DFT results

## calcium gallium silicide (Ca$_{3}$Ga$_{3}$Si$_{2}$) [Cmcm, orthorhombic]
r²SCAN results
Ca 3d PDOS at E$_{F}$ (states/eV/Ca atom): 0.36
Ga 4s PDOS at E$_{F}$ (states/eV/Ga atom): 0.028
Ga 4p PDOS at E$_{F}$ (states/eV/Ga atom): 0.29
Si 3p PDOS at E$_{F}$ (states/eV/Si atom): 0.14

## intermetallic BaCa$_{6}$Mg [R-3m, rhombohedral]
r²SCAN results
mean Bader atomic volume of barium: 42.0 Å3
mean Bader atomic volume of calcium: 37.3 Å3
mean Bader atomic volume of magnesium: 73.4 Å3

## AcO$_{8}$RbTe$_{2}$ [C2/m, monoclinic]
r²SCAN results
ΔE$_{hull}$: 0.0 meV/atom
cohesive energy (E$_{coh}$): 4.47 eV atom⁻¹
density ρ: 6.11 g/cm^3
energy of formation including the spin-orbit interaction: -1.825 eV atom⁻¹

## orthorhombic zinc orthostannate (010) [spinel (110)] on cubic indium arsenide (110)
r²SCAN+rVV10 results
work per unit area to separate the interface into two free surfaces: 1.55 J/m²
minimum atom–atom distance between film and substrate: 2.11 Å
interface dipole Δ: -0.0562 eV

## Heusler Fe$_{2}$GaV, double counting: fixed, bands: pbesol, kelvin: 600
PBEsol+DMFT at 600 K with a fixed double counting, paramagnetic results
paramagnetic DMFT band gap: 0.0 eV
largest long-time local moment (z component, paramagnetic DMFT): 0.19 μ_B
maximum DMFT instantaneous local moment √⟨m_z²⟩: 1.76 μ_B

## barium rhodium silicide (BaRh$_{4}$Si$_{4}$) [I4/m, tetragonal]
r²SCAN results
enthalpy of formation: -0.86 eV atom⁻¹

## N$_{2}$PW$_{3}$ [R32, rhombohedral]
RPA@r²SCAN results
remark: doubtful: it includes the strain energy of another functional's geometry
enthalpy of formation: 0.08 eV atom⁻¹

## RaZnCm$_{2}$S$_{5}$ [I4/mcm, tetragonal]
r²SCAN results
enthalpy of formation: -2.00 eV atom⁻¹

## hcp Li [P63/mmc]
PBEsol results
V/N: 20.1 A^3/atom
experiment: volume = 21.34 Å³/atom (78 K, diffraction)

## zirconium rhodium antimonide (ZrRhSb) [F-43m, cubic], (110)-plane biaxial strain: +0.5%
r²SCAN results
elastic strain energy: 0.776 meV/atom
mean biaxial stress (tension positive): 1.259 GPa

## non-crystalline Ge$_{30}$Te$_{37}$Se$_{33}$ (at.%)
r²SCAN with HSE06's shift results
remark: a learned potential made the glass; this method failed a lab check: Tauc gap, between like materials
calculated Tauc gap energy E$_{T}$: 0.886 eV

## Zr4CN [Cmmm], +2% biaxial strain in the (010) plane, other dimensions held
PBEsol results
density of states N(E) averaged over approximately E$_{F}$ ± 0.2 eV: 0.631 states/eV per atom
elastic strain energy: 16.56 meV/atom
mean biaxial stress (tension positive): 7.877 GPa

## intermetallic Zr$_{4}$Ir [I4/m, tetragonal]
r²SCAN results
modulus of rigidity (G): 47 GPa
E-modulus: 123 GPa

## AuIn$_{3}$Sb$_{2}$Te$_{2}$ [P-4m2, tetragonal]
SCAN+rVV10 results
enthalpy of formation: -0.20 eV atom⁻¹

## intermetallic Ca$_{2}$Pd$_{2}$Bi, (100) slab, thickness t ≈ 8 Å (ordered-cell indices), Sr substitution at the outermost Ca sites
PBEsol results
average distance from each atom to its closest neighbor: 2.867 Å
thickness d from the bottommost to the topmost atom: 6.580 Å
substituent–host NN distance in the slab: 3.004 Å

## lanthanum nickel silicide (La$_{3}$Ni$_{2}$Si$_{4}$) [C2/m, monoclinic]
r²SCAN results
remark: metallic, and in good metals electrons carry most of the heat
bulk modulus divided by modulus of rigidity: 1.86
longitudinal sound velocity v$_{L}$: 5.32 km s⁻¹
sound velocity v$_{T}$ (shear mode): 2.98 km s⁻¹
Debye-averaged speed of sound: 3.32 km s⁻¹
Debye temperature T$_{D}$: 358 K
minimum lattice contribution to the thermal conductivity: 0.82 W/m-K

## intermetallic Mo$_{13}$Mn$_{3}$ [Amm2, orthorhombic]
r²SCAN results
spontaneous magnetization: 0.091 T
P(E$_{F}$): 9 %

## intermetallic Sc$_{2}$MgZn$_{8}$ [Immm, orthorhombic]
r²SCAN results
calculated energy gap: 0.00 eV

## Y3Cu2Ag4 [C2/m]
r²SCAN results
V/N: 20.7 A^3/atom

## Rb3Ce2PuS6 [C2/m]
r²SCAN+rVV10 results
density-of-states mass of conduction electrons: 12 m0
effective conduction band density of states (300 K): 1.1e+21 cm⁻³
spacing of the two lowest conduction bands in the spin channel of the CBM: 0.08 eV
absolute energy difference between the majority- and minority-spin conduction band edges: 0.62 eV
hole DOS effective mass: 14 m0
N$_{v}$ at 300 K: 1.3e+21 cm⁻³

## zirconium iridium germanide (Zr$_{2}$Ir$_{3}$Ge) [R-3m, rhombohedral]
r²SCAN results
average Bader charge of Zr: 1.68 e
average Bader charge of Ir: -1.21 e
average Bader charge of Ge: 0.25 e

## Cs4VTe4 [P42/nmc]
r²SCAN+rVV10 results
d$_{NN}$(V–Te): 2.57 Å
d$_{NN}$(Cs–Te): 3.87 Å

## manganese silver aluminum sulfide (Mn$_{2}$Ag$_{2}$AlS$_{6}$), (010) slab, thickness t ≈ 10 Å (ordered-cell indices), O substitution at the outermost S sites
r²SCAN results
maximum spin magnetic moment on a single atom: 3.418 μ_B

## Ba7Ge(BO3)6 [R-3], at 300 K
r²SCAN results
phonon thermal conductivity in the a direction inside one 100 nm grain: 1.0 W/m-K
b-axis κ$_{ph}$ within one 100 nm crystallite: 1.0 W/m-K
lattice thermal conductivity along the c axis within a single 100 nm grain: 1.1 W/m-K